First-principles data

Q: What does vdW-DF-C09 give for Ru2Co3Si10 (R-3m, no. 166) (pressurized to 5 GPa)?
A: The calculated band gap E_g is 0.00 eV.

Q: What does HSE06 hybrid DFT give for LaAu4In (F-43m)?
A: The calculated band gap E_g is 0.00 eV.

Task: estimate the HSE06 hybrid DFT result for CsLiBa2Th4N3F13 (Cmmm, no. 65).
Answer: calculated band gap E_g 4.09 eV

In experiments on CoP2 (P21/c), the band gap is 0.34 eV (powder, temperature dependence of resistivity).
Q: What does DD-RSH-CAM give for cobalt diphosphide (P21/c, no. 14) (geometry optimized with r2SCAN)?
A: The calculated band gap E_g is 0.14 eV.

Q: What does HSE06 hybrid DFT give for TaWSe3Te (P3m1, no. 156) (+3% (0001) biaxial strain)?
A: The calculated band gap E_g is 0.00 eV.

Task: estimate the BEEF-vdW result for Hg3Zn2Te5 (I-4m2) (+2.4% uniaxial strain along [001], other dimensions held).
Answer: calculated band gap E_g 0.00 eV

Q: What does DFT-LDA give for MoSn3Te8 (P3m1, no. 156)?
A: The calculated band gap E_g is 0.00 eV.

Task: estimate the HSE06 hybrid DFT result for Sn3Cd3Se2Te4 (Cm) (on the lattice of Sn3Ge3Se2Te4).
Answer: calculated band gap E_g 0.00 eV

Q: What does r2SCAN meta-GGA give for Li4SrAl (P6/mmm, no. 191)?
A: The calculated band gap E_g is 0.00 eV.

Task: estimate the HSE06 hybrid DFT result for NaAgCrCl6 (C2, no. 5).
Answer: calculated band gap E_g 1.43 eV

Q: What does GW (G₀W₀@r²SCAN) give for KNbS2 (P63/mmc, no. 194)?
A: The calculated band gap E_g is 1.37 eV.

Task: estimate the r2SCAN meta-GGA result for PuAlSiH (P-6m2, no. 187).
Answer: calculated band gap E_g 0.00 eV